DFT results

We ran DFT (r2SCAN) on TiMnGa (P63/mmc) and found that its maximum ρλ over the transport axes is 23.5 ×10⁻¹⁶ Ω m² and its degree of transport spin polarisation is 69 %.
We ran r2SCAN+rVV10 on BaSrIr₂Si₂ (P4mm, tetragonal) (remark: metallic, and in good metals electrons carry most of the heat) and found that its K/G is 1.30, its P-wave velocity VP is 3.40 km/s, its shear sound velocity is 2.10 km/s, its mean sound speed is 2.31 km/s, its Debye temp. is 233 K and its minimum phonon thermal conductivity is 0.48 W m-1 K-1.
We ran r2SCAN+rVV10 on K₃Ho₂TmSe₆ (C2/m, monoclinic) and found that its hole effective mass along [100] is 0.49 mₑ, its hole effective mass along the b axis is 0.49 mₑ and its out-of-plane hole effective mass (⊥ ab) is 3.0 mₑ.
We ran DFT (r2SCAN) on KLi2Bi (Pmmn) and found that its electron effective mass m* is 0.16 mₑ.
When an Al_{Zn} center in Zn₂WO₄ (C2/c, monoclinic) is calculated with r2SCAN with HSE06 band edges, the ZPL for capture of a valence-band hole (initial charge state 0) is 1.29 eV, the reorganization energy for hole capture by the q = 0 defect is 0.61 eV, the mean phonon energy Eph for capture of a hole by the 0 charge state is 68 meV, the classical barrier for nonradiative hole capture in charge state 0 is 0.19 eV, the luminescence peak if a centre of charge 0 captures a hole radiatively is 0.68 eV and the emission bandwidth at 300 K for hole capture by a center of charge 0 is 0.51 eV.
When Zr₄GaN₂ (Cmcm, orthorhombic) is calculated with DFT (r2SCAN), the root mean square electron velocity on the Fermi surface is 0.44 ×10⁶ m/s, the logarithmic moment ωln of the Eliashberg function is 23 meV, the coupling-weighted RMS phonon energy is 31 meV, the product λ⟨ω²⟩ of electron-phonon coupling strength and mean-square phonon energy is 330 meV², the median phonon energy weighted by α²F(ω)/ω is 21 meV and the highest phonon energy ħω_max is 63 meV.
When a Sb_{Te} center in Zn₄Se₃Te (Pmm2, orthorhombic) (site fraction 1/4) is calculated with EV93 (remark: doubtful: the moment doesn't fit the electron count, so bands are partly filled on this k-mesh), the net spin magnetisation per cell is 0.771 μB and the largest atomic spin magnetic moment is 0.147 μB.
We ran r2SCAN+rVV10 on BaSn2Sb2 (R-3m) and found that its ε2 at 0.5 eV excluding the intraband (Drude) term is 5.4, its ε2 at 0.75 eV excluding the intraband (Drude) term is 11, its ε2 at 1 eV excluding the intraband (Drude) term is 13, its ε2 at 1.25 eV excluding the intraband (Drude) term is 14, its ε2 at 1.5 eV excluding the intraband (Drude) term is 17 and its ε2 at 2 eV excluding the intraband (Drude) term is 23.
When LiCu2Si (Fm-3m) (at 20 GPa) is calculated with DFT (r2SCAN), the atomic volume is 10.2 Å3/atom. Experimentally, LiCu2Si (Fm-3m) at ambient pressure has a volume of 12.04 Å³/atom (diffraction).
We ran DFT (r2SCAN) on Ca₄PdGa₃ (Pmm2, orthorhombic) and found that its 4d-projected electron count per Pd site in the occupied bands is 9.6, its DOS-weighted average of E − EF over occupied Pd 4d states is -3.23 eV, its 4s-projected electron count per Ga site in the occupied bands is 1.5, its DOS-weighted average of E − EF over occupied Ga 4s states is -6.01 eV, its 4p-projected electron count per Ga site in the occupied bands is 2.9 and its DOS-weighted average of E − EF over occupied Ga 4p states is -1.68 eV.
When La₅Ag₄Cu(110) (P4/mmm, tetragonal) (10.4 Å slab) is calculated with HISS, the calculated band gap is 0.00 eV.
We ran DFT (r2SCAN) on KB₂₁H₁₈ (C2, monoclinic) and found that its convex hull distance ΔE_hull is 0.0 meV/atom, its atomisation energy per atom is 4.52 eV/atom and its calculated density is 1.25 g cm⁻³.
We ran SevenNet-0 (machine-learned potential) on LaYO2Te (I4mm) (-0.8% biaxial strain in the (001) plane) and found that its elastic strain energy is 1.268 meV/atom and its average in-plane normal stress (+ tensile, − compressive) is -1.209 GPa.
We ran DFT (r2SCAN) on TiNb₂B₂ (P4/mbm, tetragonal) and found that its ΔHf is -0.72 eV/atom.
When Cs₂CaCdAs₂ (P4̄m2, tetragonal) is calculated with r2SCAN+rVV10 shifted to the HSE06 gap, the calculated excess of the optical onset over the energy gap is 0.14 eV, the energy at which direct absorption first reaches 10 per micrometre is 2.47 eV, the α_direct at λ = 589 nm is 4.7 per μm and the η_max of an ideal 0.5 μm thick solar cell (direct transitions only) is 26.8 %.
When LiInP (P3̄m1, trigonal) is calculated with hybrid DFT (HSE06), the ΔHf is -0.51 eV/atom.
When Y₅Bi (Cmmm, orthorhombic) is calculated with DFT (r2SCAN), the net magnetization is 0.045 T and the Fermi-level spin polarization is 28 %.
When Cs₂LaTa₆O₃Br₁₅ (P3̄1c, trigonal) is calculated with r2SCAN+rVV10 shifted to the HSE06 gap, the calculated excess of the optical onset over the energy gap is 0.07 eV, the energy at which direct absorption first reaches 10 per micrometre is 3.43 eV, the α_direct at λ = 589 nm is 0.00 per μm and the η_max of an ideal 0.5 μm thick solar cell (direct transitions only) is 16.4 %.
When PtHg (P4/mmm, tetragonal) is calculated with DFT (r2SCAN), the 5d-projected electron count per Pt site in the occupied bands is 9.3, the DOS-weighted average of E − EF over occupied Pt 5d states is -2.68 eV, the 5d-projected electron count per Hg site in the occupied bands is 9.9 and the DOS-weighted average of E − EF over occupied Hg 5d states is -7.71 eV.
When Ba2MnSi2O7 (P-421m) is calculated with r2SCAN+U, the incompressibility is 88 GPa.
When Pd(IO3)2 (Pbca) is calculated with r2SCAN+rVV10, the atomic volume is 14.4 Å3/atom. In the lab, it shows a volume of 14.76 Å³/atom (293 K, diffraction).
When an Al_{Ti} center in Sr₂TiO(PO₄)₂ (Cc, monoclinic) is calculated with hybrid DFT (HSE06) (remark: further charges may be stable), the charge-state transition level (−/0) referenced to the VBM is 1.40 eV and the charge-state transition level (−/0) under the CBM is 3.13 eV.
When Pt₉Zn₂In (P4/mmm, tetragonal) is calculated with DFT (r2SCAN), the CIE 1976 lightness is 86, the a* is -7, the CIE 1976 b* coordinate is 6 and the CIE 1976 a,b chroma is 9.
We ran r2SCAN + SOC on electron carriers in inverse perovskite Yb₃PbO (remark: The undoped crystal's own electrons and holes change the coefficient by 10 μV/K or more up to 10²¹ per cm³ at 300 K, up to 10²¹ at 600 K and up to 10²¹ at 900 K, and the second set's often at heavier doping and lower temperature too. Those values hang on the overlap, and on giving electrons and holes the same relaxation time. r2SCAN can close a real gap) and found that its S (300 K, doping 1e+18 cm⁻³) is -65 μV/K, its S (300 K, doping 1e+19 cm⁻³) is -65 μV/K, its S (300 K, doping 1e+20 cm⁻³) is -64 μV/K and its S (300 K, doping 1e+21 cm⁻³) is -52 μV/K.
When electron carriers in Sr₃Lu₄O₉ (R3, rhombohedral) is calculated with r2SCAN + SOC, the S (600 K, doping 1e+18 cm⁻³) is -475 μV/K, the S (600 K, doping 1e+19 cm⁻³) is -280 μV/K and the S (600 K, doping 1e+20 cm⁻³) is -112 μV/K.
We ran r2SCAN with HSE06 band edges on a Li_{Sr} center in monoclinic double perovskite Sr₂CaMoO₆ (in the growth regime where the defect forms most readily) and found that its defect formation enthalpy with the Fermi energy at midgap is 1.49 eV.
When iron diboride (FeB₂) (P6₃/mmc, hexagonal) is calculated with DFT (r2SCAN), the magnetic moment is 0.00 μB per atom.
When Hf3Ti4As4 (Immm) is calculated with DFT (r2SCAN), the total DOS at the Fermi energy calculated with SOC is 0.49 per eV per atom.
We ran DFT (r2SCAN) on NaLiCdTiO4 (I-4) (+3% biaxial strain in the (001) plane, other dimensions held) and found that its lowest Γ-point phonon frequency excluding acoustic modes (imaginary reported as negative) is 137.9 cm⁻¹, its mean electronic dielectric constant ε∞ is 3.322, its orientationally averaged refractive index in the long-wavelength limit is 1.823 and its birefringence (ne − no) is 0.046.
When Sr5MgAg2 (I4/mcm) is calculated with DFT (r2SCAN), the average QTAIM charge of Sr is 1.12 e, the average QTAIM charge of Mg is -2.26 e and the average QTAIM charge of Ag is -1.67 e.
We ran r2SCAN with HSE06 band edges on N on O's site in Ca2Mg(PO4)2·2H2O (P-1) (site 2i at 0.07 0.95 0.28) and found that its no. of unpaired electrons for defect charge +1 is 0.00, its no. of unpaired electrons for defect charge 0 is 1 and its no. of unpaired electrons for defect charge -1 is 0.00.
When Na₂GeP₂ (Ibam, orthorhombic) is calculated with r2SCAN shifted to the HSE06 gap, the n (E ∥ a, λ = 589 nm) is 2.87, the refractive index at 589 nm for light polarized along b is 2.84 and the real part of the refractive index for E ∥ c at 589 nm is 3.28.